Computed values

formula, symmetry, case, theory, remark, result, experimental value
Sr2In7Sn, P-4m2, -, r2SCAN, -, average interband ε₂ between 800 and 2500 nm 28, -
Sr2Rh12Ge7, P-6, -, r2SCAN, "metallic, and in good metals electrons carry most of the heat", B/G ratio 2.57; longitudinal wave speed cL 5.19 km/s; transverse speed of sound 2.62 km/s; average sound velocity 2.94 km/s; Debye temperature TD 348 K; glass limit of κ_lat 0.92 W/(m K), -
Ni2V4O9, P-3c1, -, r2SCAN, -, theoretical density 5.32 g/cc; energy relative to competing phases 20 meV per atom; crystal binding energy relative to isolated atoms 5.84 eV per atom, -
SbBP2, P3m1, -, HSE06, -, enthalpy of formation 0.19 eV per atom, -
ilmenite-type calcium stannate, -, -, HSE06, -, calculated band-gap energy 4.81 eV, "band gap 4.4 eV (powder, optical absorption)"
Pb2O3 (lead sesquioxide), R-3, -, r2SCAN, without LO-TO splitting, top zone-centre optical mode 557 cm^-1, -
CaGe(BO3)2, R-3, lithium atom occupying a calcium lattice site, r²SCAN with HSE06 band edges, further charges may be stable, "E_ZPL (electron capture, initial charge 0) 5.04 eV; relaxation energy for electron capture in charge state 0 1.45 eV; mean phonon energy Eph for capture of an electron by the 0 charge state 89 meV; S (Huang–Rhys, lower bound) for e⁻ capture at q = 0 16.2; classical energy barrier to non-radiative electron capture by the defect in charge state 0 2.22 eV; vertical emission energy for radiative electron capture by the 0 state 3.59 eV", -
C3H5LiO4, P21/c, "(1 0 -2) surface plane, terminated by half a plane of H, with LiO beneath, from the bulk band edges", r²SCAN+rVV10, -, surface electron affinity (EA) 1.02 eV, -
KZn3F9, P6/mmm, -, r2SCAN, -, distance between the nearest zinc and fluorine atoms 1.92 Å; distance between the nearest potassium and fluorine atoms 3.19 Å, -
Ba2CdZnSb2F2, P-4m2, -, r²SCAN+rVV10, -, enthalpy of formation -2.02 eV per atom, -
Ti2FePt, P4/mmm, "(1 1 0) surface plane, 6.0 Å thick layer", mBEEF, -, density of states N(E) averaged over approximately EF ± 0.2 eV 0.757 states/eV per atom, -
LaAu9Zn3, C2/m, -, r2SCAN, -, La 5d PDOS at EF (states/eV/La atom) 0.79; La 4f PDOS at EF (states/eV/La atom) 0.098; Au 5d PDOS at EF (states/eV/Au atom) 0.076; Zn 3d PDOS at EF (states/eV/Zn atom) 0.007, -
MgVPt6, P4/mmm, -, r2SCAN, -, molecular-field ordering temperature 281 K; magnon bandwidth 357 meV, -
RbYO2, R-3m, "rubidium vacancy, under the most favorable growth conditions for the defect", r²SCAN with HSE06 band edges, further charges may be stable, formation energy with the Fermi level at midgap -0.25 eV, -
Rb8ZrMo6O24, C2/m, "(1 1 0) surface plane, O-terminated, with Rb and 2 O beneath", r2SCAN, -, surface energy 0.26 J/m², -
Sr3Cu2Zn4, P-6m2, -, r2SCAN, -, g(EF) 0.61 per eV per atom, -